Computed values

With r²SCAN+rVV10, we obtain for hexagonal RhTe (10-10) on top of orthorhombic Pb3O4 (100) a shortest distance across the interface of 2.77 Å and a dipole potential step across the interface of -0.07 eV. With r²SCAN, we obtain for Y2ON (space group C2/c) an elastic stiffness constant C46 of -1.1 GPa. Calculations on Y4CuTe3 (space group Cmmm) with r²SCAN+rVV10 (remark: metallic, and in good metals electrons carry most of the heat) yield a ratio of bulk to shear moduli (K/G) of 2.12, a longitudinal wave speed cL of 4.15 km s⁻¹, a transverse sound velocity of 2.23 km s⁻¹, an average sound speed v_avg of 2.49 km s⁻¹, a characteristic Debye temperature Θ of 245 K and a minimum lattice thermal conductivity κ_min of 0.52 W/m·K. With PBEsol, we obtain for Pt2Mo-type VNi2 ((001) biaxial strain, ε∥ = -2.4%, ε⊥ = 0) a softest optical mode frequency at q = 0 (negative if unstable) of 210.4 1/cm. With HSE06, we obtain for Tl3CrU3S8 (space group R-3m) a computed energy gap of 0.00 eV. With r²SCAN+rVV10 shifted to the HSE06 gap, we obtain for KTlZnCl6 (space group P312) a RI (long-wavelength limit) of 1.81, an ion-clamped dielectric constant of 3.26, an index of refraction at 589 nm of 1.86, a Δn(λ → ∞) of 0.042, a birefringence at 589 nm of 0.052 and an Abbe's number of 22. Calculations on β-HfMo2O8 (space group C2/c) (-1% biaxial strain in the (001) plane) with r²SCAN yield a softest optical mode frequency at q = 0 (negative if unstable) of 66.45 1/cm, a mean high-frequency relative permittivity of 4.503 and a directionally averaged long-wavelength refractive index of 2.122. Calculations on CaAuInAl (space group C2/m) with r²SCAN yield an interband ε2 at 3 eV of 15 and an interband ε2 at 5 eV of 4.7. With LDA, we obtain for the (10-10) surface plane of hexagonal NiS (8.8-Å-thick slab) a computed energy gap of 0.00 eV. As measured, bulk NiS (hexagonal NiAs-type, low-temperature phase, P63/mmc) has a band gap of 0.15 eV (single crystal, optical reflectivity). With r²SCAN, we obtain for Cs2Te3 (space group Cmc2_1) (remark: signs depend on the cell's orientation) a second-order non-linear optical coefficient d31 of -662 pm/V, a second-order non-linear optical coefficient d33 of -569 pm/V and a second-order non-linear optical coefficient d32 of -4.63 pm/V. Calculations on cubic YP (100)/orthorhombic Bi2MoO6 (110) with r²SCAN+rVV10 with HSE06 band edges (remark: this method failed a lab check: a barrier's change between two metals on one substrate) yield a Schottky barrier Φn of 0.20 eV and a Schottky barrier Φp of 2.85 eV. Calculations on Zr6CuSe2 (space group P-62m) with r²SCAN yield a N_4d(EF) of Zr in states/(eV·Zr atom) of 0.57, a N_3d(EF) of Cu in states/(eV·Cu atom) of 0.22 and a N_4p(EF) of Se in states/(eV·Se atom) of 0.039. Calculations on YCu3(OH)6Cl3 (space group P-3m1) with r²SCAN yield a magnetization M of 0.00 Bohr magnetons per atom. Calculations on the point defect S_Te in Sr3Te2S (space group I4/mmm) (at the chemical potential limit most favorable to the defect) with r²SCAN+rVV10 with HSE06 band edges yield a formation energy for EF in the middle of the band gap of 0.14 eV. Calculations on Ni5AlSi2 (space group Pbam) with r²SCAN yield an interband ε2 at 3 eV of 8.0 and an interband ε2 at 5 eV of 11. Calculations on positive charge carriers (holes) in Sr3InP3 (space group Pnma) with r²SCAN+SOC (remark: The undoped crystal's own electrons and holes change the coefficient by 10 μV/K or more up to 10¹⁸ per cm³ at 900 K, and the second set's often at heavier doping and lower temperature too. Those values hang on the gap, and on giving electrons and holes the same relaxation time. r2SCAN usually makes a gap too narrow. HSE06 gives these bands a gap of 1.42 eV) yield a maximum PF/τ at 300 K of 4.2 ×10¹⁰ W/(m K² s), a maximum PF/τ at 600 K of 11 ×10¹⁰ W/(m K² s) and a maximum PF/τ at 900 K of 21 ×10¹⁰ W/(m K² s).